Compound  Symmetry  Case  observed  Theory  Remark  Result
Rb3Ca2UO6  C2/m  -  -  r2SCAN+U shifted to the HSE06 gap  -  refractive index at 589 nm normal to the ab plane 1.82; b-axis refractive index at 589 nm 1.87; refractive index n_a at 589 nm 1.87
Ge1 Se5 Sr2 Y1  #36  -  -  r2SCAN+rVV10  -  shortest Ge–Se distance 2.38 angstrom; shortest Y–Se distance 2.74 angstrom; shortest Sr–Se distance 3.13 angstrom
orthorhombic lanthanum yttriate  -  substitutional chlorine impurity at the oxygen site (Cl_O), 8d site (0.19, 0.57, 0.69)  -  HSE06  further charges may be stable  PL FWHM (300 K, hole capture, initial charge 0) 0.68 eV
Ga5 In4  #139  -  -  r²SCAN  -  Drude plasma frequency 9.05 eV; RMS Fermi velocity 13.5 ×10⁵ m/s; ρ_0λ product 8.44 ×10⁻¹⁶ Ω m²; ħω_p,min 8.83 eV; maximum Drude plasma frequency 9.46 eV; ρλ product along the best axis 7.76 ×10⁻¹⁶ Ω m²
R3̄m AgScO₂(0001)/I4̄2d CuGaSe₂(101) heterojunction  -  -  -  r2SCAN+rVV10 with HSE06 band edges  -  valence-band offset (film minus the substrate) -0.408 eV; conduction-band offset (film minus the substrate) 1.75 eV
beta-Ti₃Au  #223  -  -  r²SCAN  without LO-TO splitting  highest-frequency Γ mode without LO–TO splitting 318 1/cm
Ba1 O16 Ta6  #38  electron transport  -  HSE06 + SOC  -  thermopower at 900 K for a doping level of 1e+18 cm⁻³ -684 uV/K; thermopower at 900 K for a doping level of 1e+19 cm⁻³ -486 uV/K; thermopower at 900 K for a doping level of 1e+20 cm⁻³ -290 uV/K; thermopower at 900 K for a doping level of 1e+21 cm⁻³ -115 uV/K
Ca6 O1 Si2  #225  -  -  HSE06  -  atomic volume 24.3 Å³ per atom
Ag1 Ge1 In1 S4  #82  temperature: 600 K  -  r2SCAN+rVV10  -  frequency below which phonons contribute 50% of κ_L in 100 nm grains 32 1/cm; frequency below which phonons contribute 90% of κ_L in 100 nm grains 80 1/cm
K4HCl2Br  P2/m  -  -  r²SCAN  -  static dielectric constant ε_0 7.0
Bi4V2O11  P-1  Mo on V's site  -  r2SCAN with HSE06 band edges  further charges may be stable  unpaired-electron count n_unp at a net charge of +1 0.00; unpaired-electron count n_unp at a net charge of 0 1
P6 Pd5 Pt1 Sr4  #71  -  -  r²SCAN  -  Drude plasma frequency 2.98 eV; RMS Fermi velocity 4.45 ×10⁵ m/s; ρ_0λ product 28.0 ×10⁻¹⁶ Ω m²; ħω_p,min 1.84 eV; maximum Drude plasma frequency 3.45 eV; ρλ product along the best axis 21.0 ×10⁻¹⁶ Ω m²
F12 Fr2 K1 V3  #148  -  -  r2SCAN+U  -  mean Bader effective charge Q_B of Fr 0.96 e; mean Bader effective charge Q_B of K 0.90 e; mean Bader effective charge Q_B of V 2.12 e; mean Bader effective charge Q_B of F -0.77 e
Ge2TeSe  Pm  -  -  HSE06 + SOC  -  effective mass of holes m_h along the highest-mass direction 0.15 m0; hole DOS effective mass 0.097 m0; N_V (300 K) 7.6e+17 cm^-3
Co5 Fe2 Ti1  #139  -  -  r²SCAN  -  mean Bader effective charge Q_B of Ti 1.40 e; mean Bader effective charge Q_B of Fe 0.25 e; mean Bader effective charge Q_B of Co -0.38 e
bismuth tellurium iodide  #156  -  density 6.91 g/cm³ (experimental density), formation enthalpy -82.58 kJ/mol (298 K, EMF data of Aliev and Babanly 2008)  r2SCAN+rVV10  -  convex hull distance ΔE_hull 0.0 meV atom⁻¹; E_coh 2.58 eV/atom; mass per unit volume 6.68 g/cm³; spin-orbit-corrected formation energy per atom -0.335 eV/atom
TiRu3C  Pm-3m  -  -  MACE-MPA-0 (machine-learned potential)  -  atomic volume 13.0 Å³ per atom
Cu2 Mg11 O13  #12  -  -  r²SCAN  -  band gap pressure coefficient -14.1 meV/GPa; theoretical volumetric deformation potential of the energy gap 2.22 eV; theoretical derivative of the smallest direct gap with respect to ln V 1.85 eV; normalized volume derivative of the magnetic moment, (V/M)(dM/dV) -0.12; bulk modulus of elasticity 158 GPa
Pd1 Ti1  -  (100)-oriented film, around 11 angstroms thick, outermost palladium swapped out for nickel  -  MS-B86bl  -  density of states within about 0.2 eV of the Fermi energy 1.133 states/eV per atom
Ni1 P2 Y2  #194  -  -  r²SCAN  metallic, and in good metals electrons carry most of the heat  Pugh's ductility index (B/G) 1.79; longitudinal elastic wave velocity (v_l) 6.18 km/s; transverse elastic wave velocity v_t 3.50 km/s; v_m 3.89 km/s; Debye temp. 433 K; minimum phonon thermal conductivity 1.0 W/(m K)
O8 Rh1 Sr4 Ta1  #65  missing rhodium atom (v_Rh)  -  r2SCAN with HSE06 band edges  further charges may be stable  transition level ε(2−/3−) measured from the VBM 1.07 eV; transition level ε(2−/3−) measured down from the CBM 2.43 eV
a-Al₀.₆₆Ca₀.₂Si₀.₁₄O₁.₁₂N₀.₂₃  -  -  -  r2SCAN+rVV10  a learned potential made the glass  dens. 2.97 g/cm³
pentavanadium octasulfide  #12  V 2p XPS peak, reference: vanadium, in space group 229  -  r²SCAN  -  initial-state contribution to the core-level shift 0.66 eV
C1 Hf1 Te1 Zr1  #187  -  -  GGA-PBEsol  without LO-TO splitting  highest-frequency Γ mode without LO–TO splitting 543 1/cm
Sb4 Ti1 Zr3  #156  -  -  r²SCAN  -  atomic volume 24.1 Å³ per atom
tantalum oxide tribromide  #12  -  -  DD-RSH-CAM with spin-orbit coupling  -  theoretical smallest vertical gap relative to the band gap E_g, both from DD-RSH-CAM 0.02 eV
Cl9 Cs3 Pb2 Sr1  #164  -  -  r2SCAN+rVV10  -  electron effective mass 0.67 m0
Al1 C1 N1 Si1  #156  neutral missing carbon atom (v_C), carbon-rich environment  -  r²SCAN  -  energy of formation with atoms fixed at their unrelaxed positions 5.63 eV
Li1 O2 Rb5 Te1  #123  missing rubidium atom (v_Rb), 1a site at x = 0, y = 0, z = 0, growth conditions giving the lowest defect formation energy  -  r2SCAN+rVV10 with HSE06 band edges  further charges may be stable  formation energy in the 0 charge state with the Fermi level at the valence band maximum 1.79 eV; formation energy in the -1 charge state with the Fermi level at the valence band maximum 2.42 eV
In1 Ru1 Sc2  #123  external pressure of 3 GPa  In1 Ru1 Sc2 (P4/mmm) at ambient pressure: volume 19.23 Å³/atom (293 K, diffraction)  PET-OMAD-S (machine-learned potential)  -  atomic volume 18.2 Å³ per atom
Ge1 Yb2(001) slab  #62  top layer Yb, then Ge  -  r²SCAN  -  vacuum work function 3.24 eV
C1 Cl2 Lu2  #164  using the Sc₂CCl₂ cell parameters  -  HISS  -  theoretical minimum vertical band gap 1.853 eV; orientationally averaged effective hole mass (harmonic average) 0.891 m0